Hf₀.₁Zr₀.₉S₃ (P2₁/m), statistically disordered mixed crystal by r2SCAN+rVV10 -> cell volume per atom 21 Å3/atom
Zn2SiO4-V (Imma), -3.6% biaxial strain in the (100) plane by PET-MAD-S 1.6 (machine-learned potential) -> cell volume per atom 9 Å3/atom; vs experiment: unstrained Zn2SiO4 (Imma): volume = 9.90 Å³/atom (diffraction)
tetragonal Zr₂NbAu (P4/mmm) by MACE-MPA-0 (machine-learned potential) -> cell volume per atom 20 Å3/atom
tetragonal LaAg₂Al₂ (I4/mmm), +3% uniaxial strain along [110] by HSE -> cell volume per atom 22 Å3/atom
mullite-type BiMn₂O₅ by PBEsol, at 300 K with vibrations, on the crystal relaxed again in that -> cell volume per atom 12 Å3/atom; vs experiment: volume = 11.59 Å³/atom (diffraction)
monoclinic MgZn₃SSe₃ (Cm) by r²SCAN -> cell volume per atom 23 Å3/atom
orthorhombic Sc₃Ni₂Si₃ (Cmcm) by r2SCAN+rVV10 -> cell volume per atom 15 Å3/atom; vs experiment: volume = 15.80 Å³/atom (diffraction)
orthorhombic Ti₂NbMo (Immm) by r²SCAN -> cell volume per atom 17 Å3/atom
tetragonal Pd₈TeS (P-4) by CHGNet 0.3.0 (machine-learned potential) -> cell volume per atom 16 Å3/atom
orthorhombic Pb₂CdS₃ (Immm) by PET-OMAD-S (machine-learned potential) -> cell volume per atom 24 Å3/atom
monoclinic MgSn₃PbSe₅ (Cm), -0.5% uniaxial strain along [001] by GGA-PBEsol -> cell volume per atom 26 Å3/atom
orthorhombic Ca₃Cu₂Ge₃ (Cmcm) by r²SCAN -> cell volume per atom 20 Å3/atom
Ti3In2Al (P4/mmm) by r²SCAN -> cell volume per atom 18 Å3/atom
Na4H2O2BrCl (Pm), -2% uniaxial strain along [010] by PET-OMat-S (machine-learned potential) -> cell volume per atom 17 Å3/atom
tetragonal Mg₂Zn₃O₅ (I4/mmm), +2% biaxial strain in the (001) plane by rigid-ion Morse (force field) -> cell volume per atom 9 Å3/atom
hexagonal RbKNaBi (P6₃mc) by r2SCAN+rVV10 -> cell volume per atom 41 Å3/atom